DFT results

- Ru2CuAl (I-4m2): r²SCAN elastic stiffness constant C13 213.2 GPa, elastic stiffness constant C33 274.8 GPa, elastic stiffness constant C44 112.6 GPa, direction-averaged ωp 4.102 eV, in-plane Drude plasma frequency 4.233 eV, bare c-axis plasma frequency ωp,c 3.825 eV
- HfMoCN (P3m1): PBEsol volume per atom 11.0 Å^3/atom
- RbMgH3 (P63/mmc): HSE06 computed minimum direct band gap 4.23 eV
- RbSrBi (Pnma): HSE06 computed E_gap 1.29 eV
- cubic boron arsenide (F-43m): PBE (remark: without LO-TO splitting) highest-frequency Γ mode without LO–TO splitting 679 cm-1; vs lab value: highest zone-centre phonon = 697.7 cm⁻¹ (zinc blende, single crystal, Raman spectroscopy)
- LiIr2Si (Fm-3m): r²SCAN mass density 14.51 g/cm³, decomposition energy (negative if stable) -181 meV per atom, cohesive energy 5.86 eV/atom, DOS at EF 0.20 per eV per atom
- BaPb (Cmcm), (010) surface, 6.5 Å film: PBE E_vac − EF 2.05 eV
- Pb2Bi2O4S (C2/m): PBE total magnetic moment per atom 0.00 μB/atom
- InP/SiGe6Sn (cation first, ε = +1% in SiGe6Sn): VASP (LAK) (remark: positive if it keeps its carrier in the second material) ΔEv 1.12 eV, conduction band edge offset 0.286 eV
- rubidium azide (RbN3) (R-3m): r²SCAN mass density 2.252 g/cm³, average nearest-neighbor distance ⟨dNN⟩ 1.639 Å, unit-cell parameter a 4.423 Å, c-axis length 16.64 Å, mean distance between the rubidium site and the 6 closest atoms 3.009 Å; vs lab value: RbN3 (tetragonal, I4/mcm): density = 2.79 g/cm³ (298 K)
- Ca3LaFe4O12 (Cm): r²SCAN largest atom-resolved magnetic moment 3.29 Bohr magnetons, saturation magnetisation μ_0M_s 0.00 T, modulus of the electron spin polarization P(EF) 0.0 %, energy advantage of parallel spin alignment over the best alternative arrangement -30 meV per magnetic atom
- ordered Mg0.5Zn0.5Se (R-3m), -3.6% uniaxial strain along [0001]: PBEsol volume per atom 18.9 Å^3/atom
- LiCo(SO4)2 (C2/m): r2SCAN+U largest atom-resolved magnetic moment 3.02 Bohr magnetons, saturation magnetisation μ_0M_s 0.00 T, energy advantage of parallel spin alignment over the best alternative arrangement -18 meV per magnetic atom
- wurtzite cadmium selenide: r2SCAN+D3(BJ) CBM effective mass 0.10 mₑ; vs lab value: electron mass = 0.13 m_e (at Γ)
- WMo2 (I4/mmm), on the lattice of TiMo2: PBE D(E) averaged from about 0.2 eV below to about 0.2 eV above EF 0.572 states/eV per atom, mean Fermi velocity ⟨vF⟩ 7.033 10⁵ m/s
- LiIn3Br6 (P21/c): DD-RSH-CAM with spin-orbit coupling computed E_gap 2.89 eV
- Zr3Ti2Si3 (P63/mcm): PBE formation energy from the elements -0.86 eV/atom
- UPt2Al2 (Cmme): r²SCAN volume per atom 18.6 Å^3/atom
- Ca2ZrCu4 (R-3m): r²SCAN formation energy from the elements -0.11 eV/atom
- PdPtAl4 (P4/mmm): r²SCAN mass density 6.61 g/cm³, decomposition energy (negative if stable) 25 meV per atom, cohesive energy 4.82 eV/atom, DOS at EF 0.37 per eV per atom
- WS2:Nb (N_Nb = 10^20.7 cm⁻³, T_growth = 1100 °C, anion share = 0.8): VASP (PBEsol with hybrid band edges) log10 of the hole concentration in cm⁻³ 20.70, log10 concentration at the solubility limit (at./cm³) 20.50, dopant supersaturation 0.140 eV
- sodium orthoniobate (Na3NbO4) (P21): r²SCAN total magnetic moment per atom 0.00 μB/atom
- BaZn2Sn2 (P4/nmm): r2SCAN+rVV10 total magnetic moment per atom 0.00 μB/atom
- BaMn2Bi2 (I4/mmm), transition: Néel: r2SCAN+rVV10 fit to orders mean-field Néel temperature T_N from energy mapping 843 K, Curie–Weiss temperature ΘCW from exchange parameters fitted to magnetic orderings -1319 K, magnon bandwidth from energy mapping 94 meV, magnon speed from a fit to the energies of magnetic configurations 31.0 km/s; vs lab value: highest magnon energy = 55 meV (at 4 K, by inelastic neutron scattering, on coaligned single crystals)